Calculations on AgTiF6 in C2/m with r2SCAN+rVV10 yield a Bader volume averaged over Ag sites of 15.3 Å^3, a Bader volume averaged over Ti sites of 6.5 Å^3 and a Bader volume averaged over F sites of 14.6 Å^3.
With HSE06 hybrid DFT, we obtain for Mg2Zn3O5 in R3m a formation enthalpy of -1.99 eV atom⁻¹.
With r2SCAN meta-GGA, we obtain for BaIrZn2Ga in P4/mmm a small-sphere absorption in water over the 400–700 nm range of 8.2 μm²/μm³ and a small-sphere absorption in water over the 700–1350 nm range of 3.1 μm²/μm³.
With r2SCAN meta-GGA, we obtain for CaAg2US4 in Cm a saturation magnetisation μ_0M_s of 0.13 T.
Calculations on Mn5(AsO4)3Cl in P63/m with r2SCAN+U yield a formation enthalpy of -1.81 eV atom⁻¹.
With r2SCAN meta-GGA, we obtain for Pb_Ge (8-fold site) in Ca5Ge3 in I4/mcm (1 in 12) an energy of substitution of -0.31 eV.
Calculations on N hopping between interstitial positions in Zr2TiN in Immm (path: the easiest that leads in all three directions) with r2SCAN on a learned potential's paths yield a migration barrier Em for 3D percolation of 3.66 eV.
Calculations on AgAlGeTe4 in I-4 with r2SCAN+rVV10 and r2SCAN (remark: signs depend on the cell's orientation) yield a piezoelectric modulus e14 of 0.03 C m⁻², a piezoelectric modulus e15 of 0.07 C m⁻², a piezoelectric modulus e31 of 0.10 C m⁻² and a piezoelectric modulus e36 of 0.08 C m⁻².
Calculations on Ag2MnCl6 in R-3 with r2SCAN+U+rVV10 yield an electron DOS mass mde of 3.0 m0, a conduction band effective density of states Nc at 300 K of 1.3e+20 cm^-3, an E(next same-spin CB) − E(lowest CB) of 0.24 eV, an energy distance to the bottom of the conduction band of opposite spin of 1.94 eV, an effective mass of holes of 3.0 m0 and a mdh* of 4.4 m0.
With PBE0, we obtain for Cs2AgF4 in Cmce a unit cell dimension a of 14.248 angstrom, a lattice constant b of 6.589 angstrom and a cell parameter along the c axis of 6.589 angstrom.
With DFT (PBEsol), we obtain for D019 Fe3Sn in P63/mmc (-1% uniaxial strain along [1-100]) a magnetic moment of 1.63 μB per atom. As measured, unstrained Fe3Sn (P63/mmc) has a saturation moment per atom of 1.7 μB (single crystal, 2 K, SQUID magnetometry).
Calculations on Y2Zn3In in Fmmm with r2SCAN meta-GGA yield an ε″ (interband, 0.5 eV) of 59, an ε″ (interband, 0.75 eV) of 32, an ε″ (interband, 1 eV) of 16, an ε″ (interband, 1.25 eV) of 21, an ε″ (interband, 1.5 eV) of 21 and an ε″ (interband, 2 eV) of 10.
Calculations on p-type transport in langasite-type Ca3Al3NbSi2O14 with HSE06 + spin-orbit coupling (remark: The holes are so heavy that they may hop rather than move in bands, which the calculation assumes) yield a 600 K Seebeck coefficient when doped to 1e+18 carriers per cubic centimeter of 814 μV K⁻¹, a 600 K Seebeck coefficient when doped to 1e+19 carriers per cubic centimeter of 616 μV K⁻¹, a 600 K Seebeck coefficient when doped to 1e+20 carriers per cubic centimeter of 418 μV K⁻¹ and a 600 K Seebeck coefficient when doped to 1e+21 carriers per cubic centimeter of 220 μV K⁻¹.
Calculations on C6H8CdN10O2 in Fdd2 with r2SCAN+rVV10 yield a specific isochoric heat capacity cv at T = 298 K of 0.779 J g⁻¹ K⁻¹.
With HISS, we obtain for ScBi2SbTe6 in Pm (remark: doubtful) an average electron effective mass of 0.29 m0.
Calculations on CoCrV4O12 in P1 with r2SCAN+U yield a 3d-projected electron count per Co site in the occupied bands of 7.1, a cobalt 3d band centre (filled states only, valence band top at zero) of -4.03 eV, a 3d-projected electron count per Cr site in the occupied bands of 4.0, a chromium 3d band centre (filled states only, valence band top at zero) of -3.66 eV, a 3d-projected electron count per V site in the occupied bands of 2.9 and a vanadium 3d band centre (filled states only, valence band top at zero) of -5.43 eV.